Task: estimate the r2SCAN meta-GGA result for La₂Cu₃AlGe₄ (P4̄m2) (remark: metallic, and in good metals electrons carry most of the heat).
Answer: bulk over shear modulus 1.93, longitudinal sound speed 4.81 km/s, transverse sound speed 2.66 km/s, mean sound speed 2.96 km/s, Debye temperature 333 K and minimum lattice thermal conductivity 0.80 W/(m K)

Q: What does r2SCAN+rVV10 give for Ba₃Sr₂LaTe₆ (C2/m)?
A: The electrons per atom (filled shells, Ba 5p) is 6.0, the band centre from the Fermi level (filled shells, Ba 5p) is -14.69 eV, the electrons per atom (filled shells, La 5d) is 2.0, the electrons per atom (filled shells, La 4f) is 0.2, the band centre from the Fermi level (filled shells, La 4f) is -2.88 eV and the electrons per atom (filled shells, Te 5s) is 1.8.

Experiment gives K3Cr2P3S12 (P21/c) a volume of 25.68 Å³/atom (diffraction).
Task: estimate the r2SCAN+rVV10 result for K₃Cr₂P₃S₁₂ (P2₁/c).
Answer: volume 25.7 Å³/atom

Q: What does r2SCAN meta-GGA give for the 193Ir Mössbauer parameters of Ir₂In₂Ga (Immm)?
A: The isomer shift against Ir metal (Ir) is -0.19 mm/s.

Q: What does r2SCAN meta-GGA give for PdPt3Ge2 (Pmc21)?
A: The field gradient Vzz (Pd) is 1.56 ×10²¹ V/m², the quadrupole coupling size (Pd) is 24.8 MHz and the highest NQR line (Pd) is 6.99 MHz.

Measurements on undoped Ba3Y4O9 (R3) find a band gap of 5.59 eV (powder, diffuse reflectance).
Task: estimate the GW (G₀W₀@r2SCAN) result for the Au(Y) defect (site 2 of 4) in Ba₃Y₄O₉ (R3) (sublattice concentration 1/8) (remark: doubtful: the cell's symmetry or starting geometry may have kept it from a lower structure).
Answer: calculated widest gap near the Fermi level 2.038 eV and calculated gap between filled and empty levels 2.038 eV

Q: What does HSE06 hybrid DFT give for NbS₂BrCl (P1̄)?
A: The calculated band gap is 2.43 eV.

Q: What does r2SCAN+rVV10 give for ordered Sc₀.₆Ga₀.₄N (I4̄m2)?
A: The volume is 13.2 Å³/atom.

Q: What does r2SCAN meta-GGA give for MgP₂ (Cmce)?
A: The energy above hull is 66 meV/atom, the cohesive energy is 3.30 eV/atom and the density is 2.54 g/cm³.

Task: estimate the r2SCAN meta-GGA result for Li₃Ho₃ZrS₈ (R3̄m).
Answer: mean Bader charge (Li) 0.91 e, mean Bader charge (Ho) 1.96 e, mean Bader charge (Zr) 2.23 e and mean Bader charge (S) -1.36 e

Q: What does r2SCAN meta-GGA give for La₃Ag₂Ga₄ (C2/m) (remark: metallic, and in good metals electrons carry most of the heat)?
A: The bulk over shear modulus is 1.80, the longitudinal sound speed is 4.01 km/s, the transverse sound speed is 2.27 km/s, the mean sound speed is 2.52 km/s, the Debye temperature is 261 K and the minimum lattice thermal conductivity is 0.57 W/(m K).

Q: What does r2SCAN+rVV10 shifted to the HSE06 gap give for RhTe₆I₃ (R3̄c)?
A: The calculated onset above band gap is 0.01 eV, the onset of direct absorption at 10 per μm is 1.67 eV, the direct absorption at 589 nm is 30 per μm and the efficiency of an ideal solar cell 0.5 μm thick by direct absorption is 32.5 %.